Formula  Space group  System  Functional  Remark  Result  experiment
AgNi2IO6  R3  -  r²SCAN+U  -  effective density of states at the valence band edge at 300 K 1.4e+21 per cm³; valence-band separation Ev1 − Ev2 within the VBM spin channel 0.05 eV; ΔE to VB top of opposite spin 0.05 eV  -
tetragonal SrAgInF6  P42nm  -  r²SCAN  -  valence-band hole effective mass within the ab plane 3.7 m₀  -
tetragonal Mg6SnAl  P4/mmm  +0.5% biaxial strain in the (100) plane  GGA-PBEsol  -  average volume per atom 21 Å^3/atom  -
CaBi2Te4  R-3m  holes  r²SCAN with spin–orbit coupling  The undoped crystal's own electrons and holes change the coefficient by 10 μV/K or more up to 10¹⁸ per cm³ at 300 K, up to 10¹⁹ at 600 K and up to 10²⁰ at 900 K, and the second set's often at heavier doping and lower temperature too. Those values, of which some even have their sign reversed, hang on the gap, and on giving electrons and holes the same relaxation time. r2SCAN usually makes a gap too narrow. HSE06 gives these bands a gap of 0.16 eV  thermopower at 600 K for a doping level of 1e+18 cm⁻³ -48 μV K⁻¹; thermopower at 600 K for a doping level of 1e+19 cm⁻³ 91 μV K⁻¹; thermopower at 600 K for a doping level of 1e+20 cm⁻³ 125 μV K⁻¹  -
monoclinic Ca2RhSnGe  C2/m  -  r²SCAN  -  mean ε2 over 800–2500 nm (interband only, no Drude term) 19  -
NiRhIrPd  P4mm  -  r²SCAN with spin–orbit coupling  -  orbital moment per Ni atom (M ∥ c) 0.029 μ_B  -
orthorhombic ordered Mg0.2Zn0.8O  Immm  (010)-oriented surface, 6.4 Å film  TASK  -  CBM depth below vacuum 2.0 eV  Mg0.2Zn0.8O (P63mc): surface electron affinity 3.7 eV (film, UPS and UV-vis Tauc gap)
tetragonal V4Mo4Cr  I4/mmm  -  r²SCAN  -  ε″ (interband, 0.5 eV) 71; ε″ (interband, 0.75 eV) 47; ε″ (interband, 1 eV) 44; ε″ (interband, 1.25 eV) 41; ε″ (interband, 1.5 eV) 34; ε″ (interband, 2 eV) 29  -